formula; symmetry; system; method; remark; result; measured
RaOs2O6; P-31m; -; r2SCAN; -; "density ρ 8.19 g/cm^3; energy relative to the most stable decomposition products -13 meV/atom; crystal binding energy relative to isolated atoms 5.50 eV per atom"; -
rutile titanium(IV) oxide; -; +0.5% equibiaxial strain in (001); GFN1-xTB (tight binding); -; theoretical bandgap 1.50 eV; unstrained TiO2 (rutile, P42/mnm): band gap = 3.0 eV (direct)
Po; Pm-3m; (310) surface; r²SCAN+rVV10; -; WF 4.49 eV; -
BaSn2; P63/mmc; -; r2SCAN; -; theoretical bandgap 0.00 eV; -
MgBe4CN2; R-3m; -; PBE; -; theoretical bandgap 2.32 eV; -
BaMg2Sb2; P-3m1; at 3 GPa; LDA (VWN); -; directional harmonic mean hole mass ⟨1/mh*⟩⁻¹ 0.228 mₑ; -
TiWN; P3m1; -; MACE-MPA-0 (machine-learned potential); -; lowest optical phonon frequency at Γ (imaginary shown as negative) 71.05 cm⁻¹; -
zincite (zinc monoxide); -; under uniaxial strain of -2% in the [0001] direction; PET-OMAD-S+D3(BJ) (machine-learned potential); -; "average κL at 300 K 39.86 W/m·K; lattice thermal conductivity κ⊥ (normal to c) at 300 K 37.76 W/m·K; c-axis phonon thermal conductivity κph at T = 300 K 44.07 W/m·K; mean κ_lat of the monoisotopic crystal at T = 300 K 44.24 W/m·K"; "unstrained ZnO (P63mc): thermal conductivity = 54 W/(m K) (single crystal, along c, 300 K); unstrained ZnO (wurtzite, P63mc): thermal conductivity = 60 W/(m K) (300 K), thermal conductivity = 60 W/(m K) (in the basal plane)"
NdPt3Cd2In3; Amm2; -; r2SCAN; -; "energy relative to the most stable decomposition products 63 meV/atom; density of states at the Fermi level 0.42 per eV per atom"; -
LaPdIn2; Cmcm; -; r2SCAN; -; formation energy from the elements -0.77 eV per atom; -
NaCa4; P63/mmc; -; r2SCAN; -; net magnetic moment μ 0.00 μ_B/atom; -
alpha-sodium metathioantimonite; -; -; r²SCAN+rVV10; -; formation energy from the elements -0.81 eV per atom; -
body-centered cubic elemental sodium; -; -; PBEsol; -; "electron-phonon coupling parameter 0.182; electron mean free path at 300 K 38.99 nm"; electron–phonon coupling constant = 0.16 (recommended thermodynamic lambda)
Cs2AgNbSe4; Fddd; -; HSE06; -; theoretical bandgap 2.67 eV; -
Rb2CoH5; Cmcm; -; r2SCAN; -; "frequency of the highest optical mode at q = 0 neglecting LO–TO splitting 1827 cm⁻¹; frequency ω of the phonon with the highest infrared intensity 1126 cm⁻¹; strongest IR peak intensity normalized to the sum of all IR intensities 39 %; maximum IR mode intensity 3440 km/mol per formula unit; volume-normalised total infrared band strength 69.06 km/mol per Å³"; -
RbK7ZnSn; P3m1; wavelength: 633, thickness: 10; r2SCAN; -; variation of reflectance R with polarisation at 633 nm 11 points; -
IrRh2; P-3m1; -; PBE; -; density of states within about 0.2 eV of the Fermi energy 1.233 states/eV per atom; -
WPo3O9; R-3; scheme: MBD-FI, parts: layers; HSE06+MBD-FI (on r²SCAN+rVV10's structures); -; exfoliation energy at the HSE06+MBD-FI level 40.7 meV Å⁻²; -
Ca3CdO4; Pm-3m; -; PBEsol; -; "density ρ 4.582 g/cm^3; average nearest-neighbor distance ⟨dNN⟩ 2.377 Å; unit-cell parameter a 4.755 Å; average nearest-neighbor distance around Cd (CN = 6) 2.377 Å; average nearest-neighbor distance around Ca (CN = 6) 2.377 Å"; -
La3Cu2Si4; P-62m; -; r²SCAN+rVV10; -; "density ρ 5.69 g/cm^3; crystal binding energy relative to isolated atoms 5.25 eV per atom; density of states at the Fermi level 0.35 per eV per atom"; -
body-centered cubic elemental rubidium; -; -1.6% equibiaxial strain in (001); PBE+SOC; doubtful; strain energy 0.531 meV/atom; -
Ta4CN; P312; -; PBE; doubtful: it includes the strain energy of another functional's geometry; ΔE relative to the P31m configuration -15.44 meV/atom; -
Heusler Cu2TiIn; Fm-3m; -; r2SCAN; -; "density ρ 8.08 g/cm^3; crystal binding energy relative to isolated atoms 3.87 eV per atom; density of states at the Fermi level 0.45 per eV per atom"; -
Zr4TcB2As; I4/mcm; -; r2SCAN; -; "density ρ 7.30 g/cm^3; energy relative to the most stable decomposition products -3 meV/atom; crystal binding energy relative to isolated atoms 6.43 eV per atom; density of states at the Fermi level 0.42 per eV per atom"; -
Sb2TeSe2; P21/m; -; r²SCAN+rVV10; -; "density ρ 5.78 g/cm^3; crystal binding energy relative to isolated atoms 2.92 eV per atom"; -
CdTi3N2; P63/mmc; -; r2SCAN; -; atomic volume 12.7 Å3/atom; -
2H-zinc monosulfide; -; at 8 GPa; PBEsol; -; "single-crystal elastic constant C33 189.6 GPa; single-crystal elastic constant C44 25.71 GPa; VRH Poisson's ratio 0.371; longitudinal acoustic velocity (polycrystalline average) 5.813 km/s; vt (polycrystal) 2.630 km/s; Debye characteristic temperature from elastic data 339.0 K"; "ZnS (F-43m) at ambient pressure: transverse speed of sound = 2.78 km/s (from the shear modulus and density); ZnS (P63mc) at ambient pressure: C33 = 140 GPa (single crystal, ultrasonic), C44 = 28.6 GPa, Poisson's ratio = 0.31 (single crystal); ZnS (phase not stated) at ambient pressure: longitudinal speed of sound = 5.47 km/s; ZnS (zincblende, F-43m) at ambient pressure: Debye temperature = 315 K"
TlPaF6; P63/mmc; -; HSE06; -; theoretical bandgap 4.84 eV; -
K2SnS3 (potassium trithiostannate); Cmc21; -; r2SCAN; -; ε∞ 3.94; -
AlTiCN; R3m; -; MACE-MPA-0 (machine-learned potential); -; "single-crystal elastic constant C44 86.27 GPa; VRH Poisson's ratio 0.283; longitudinal acoustic velocity (polycrystalline average) 9.223 km/s; vt (polycrystal) 5.075 km/s; Debye characteristic temperature from elastic data 793.7 K"; -
Ta2NbGe6(001) surface; C222; 6.8 Å thick layer; LDA; doubtful: it includes the strain energy of another functional's geometry; surface formation energy 2.22 J m⁻²; -
Ra2IBrF2; P21/m; -; HSE06; -; theoretical lowest direct bandgap 5.35 eV; -